Computed values

At the r2SCAN+U level, Cu₃Nb₂O₈ (P1̄) shows a G-modulus of 55 GPa and a Young's modulus (Y) of 143 GPa.

At the r2SCAN meta-GGA level, Ti2Cu3 (P4/nmm) shows a G-modulus of 65.8 GPa, a Young's modulus (Y) of 172 GPa, a Poisson's ratio (μ) of 0.31, a density of 7.02 g/cm³, a bulk modulus (K) of 151 GPa and an elastic anisotropy index Aᵁ of 1.9.

At the r2SCAN meta-GGA level, As₂Hf₆Zn (P6̄2m) shows a G-modulus of 80.9 GPa, a Young's modulus (Y) of 203 GPa, a Poisson's ratio (μ) of 0.26, a density of 12.4 g/cm³, a bulk modulus (K) of 138 GPa and an elastic anisotropy index Aᵁ of 0.15.

At the r2SCAN meta-GGA level, InN (F-43m) shows a G-modulus of 55 GPa and a Young's modulus (Y) of 145 GPa.

At the r2SCAN+U level, Sr2ZnFeO6 (Fm-3m) shows a G-modulus of 67.8 GPa, a Young's modulus (Y) of 175 GPa, a Poisson's ratio (μ) of 0.29, a density of 5.61 g/cm³, a bulk modulus (K) of 138 GPa and an elastic anisotropy index Aᵁ of 0.03.

At the r2SCAN+rVV10 level, CaLa4Se5 (I4/m) shows a G-modulus of 36.3 GPa, a Young's modulus (Y) of 93.0 GPa, a Poisson's ratio (μ) of 0.28, a density of 5.95 g/cm³, a bulk modulus (K) of 71.2 GPa and an elastic anisotropy index Aᵁ of 2.5.

At the r2SCAN meta-GGA level, C₂N₇Nb₃Zr₆ (R3̄m) shows a G-modulus of 174 GPa and a Young's modulus (Y) of 432 GPa.

At the r2SCAN meta-GGA level, Zr2ZnAl2 (C2/m) shows a G-modulus of 62.9 GPa, a Young's modulus (Y) of 159 GPa, a Poisson's ratio (μ) of 0.27, a density of 5.41 g/cm³, a bulk modulus (K) of 113 GPa and an elastic anisotropy index Aᵁ of 1.4.

According to r2SCAN+rVV10, Sn3Sb4 (P-43m) has a G-modulus of 18.2 GPa, a Young's modulus (Y) of 46.5 GPa, a Poisson's ratio (μ) of 0.28, a density of 5.84 g/cm³, a bulk modulus (K) of 34.6 GPa and an elastic anisotropy index Aᵁ of 0.33.

According to r2SCAN+rVV10, Ba₃MoN₃ (P6₃/m) has a G-modulus of 24.4 GPa, a Young's modulus (Y) of 62.1 GPa, a Poisson's ratio (μ) of 0.27, a density of 5.43 g/cm³, a bulk modulus (K) of 43.9 GPa and an elastic anisotropy index Aᵁ of 0.19.

At the r2SCAN meta-GGA level, Al₁₂Na₁₀Ni₇O₃₆ (C2/m) shows a G-modulus of 76 GPa and a Young's modulus (Y) of 190 GPa.

In the lab, U3Si (I4/mcm) shows a Young's modulus of 189.27 GPa (293 K), a density of 15.3 g/cm³ (298 K) and a bulk modulus of 101.8 GPa. According to r2SCAN meta-GGA, L12 triuranium silicide has a G-modulus of 78.4 GPa, a Young's modulus (Y) of 198 GPa, a Poisson's ratio (μ) of 0.26, a density of 16.1 g/cm³, a bulk modulus (K) of 141 GPa and an elastic anisotropy index Aᵁ of 2.8.